SevenNet-0 (machine-learned potential) run on Co8NiAg (P3m1), +2% biaxial strain in the (11-20) plane finished: cell volume per atom = 12.0 Å^3/atom
LDA run on TaTi5Sb2 (P-4m2, #115) finished: cell volume per atom = 16.8 Å^3/atom
vdW-DF3-opt1 run on ZrSe5 (Cmcm, #63) finished: cell volume per atom = 25.8 Å^3/atom
PBEsol run on Cu2BaO2 (I41/amd, #141) finished: cell volume per atom = 16.1 Å^3/atom [experimental value: volume 16.48 Å³/atom (diffraction)]